First-principles data

MnTeSe (F-43m) | r2SCAN | states at the Fermi level per eV per atom of its element (Mn 3d) 0.12 | states at the Fermi level per eV per atom of its element (Te 5s) 0.006 | states at the Fermi level per eV per atom of its element (Te 5p) 0.19 | states at the Fermi level per eV per atom of its element (Se 4p) 0.14
R-Nb<sub>2</sub>O<sub>5</sub> (No. 12), chromium replacing niobium | r2SCAN with HSE06 band edges | zero phonon line (hole capture at charge -1) 2.35 eV | relaxation energy (hole capture at charge -1) 0.79 eV | mean phonon energy (hole capture at charge -1) 83 meV | lower bound on the Huang Rhys factor (hole capture at charge -1) 9.5 | classical barrier to nonradiative capture (hole capture at charge -1) 0.77 eV | emission peak if radiative (hole capture at charge -1) 1.56 eV
CaMg (Pnma) | HSE06 | density of states within about 0.2 eV of the Fermi level 0.564 states/eV per atom
21R-SiC (R3m), interstitial Si | HSE06 (remark: further charges may be stable) | transition level above valence band (+4/+2) 1.20 eV | transition level below conduction band (+4/+2) 1.54 eV
marcasite-type FeSe<sub>2</sub> (No. 58), absolute temperature 600 K | r2SCAN | lattice thermal conductivity (a) 14 W/(m K) | lattice thermal conductivity (b) 12 W/(m K) | lattice thermal conductivity (c) 15 W/(m K)
Cs<sub>3</sub>Y<sub>2</sub>I<sub>9</sub> (No. 15) | an estimate of Ce³⁺'s light (PBEsol ΔSCF and a learned potential's force constants, scaled to measurement) | estimated energy of Ce³⁺'s 5d-4f emission 2.87 eV
C<sub>18</sub>H<sub>18</sub>CuN<sub>8</sub>O<sub>16</sub> (No. 2) | r2SCAN+rVV10 | hole mass (at 9° from [11−1]) 2.6 m_e | hole mass (at 27° from the normal to the bc plane) 11 m_e | hole mass (at 8° from [011]) 29 m_e
CaSnO<sub>3</sub> (No. 14) | r2SCAN | strongest infrared line 321 cm-1 | strongest infrared line's intensity 727 km/mol | total infrared intensity 3432 km/mol | highest polar longitudinal frequency 701 cm-1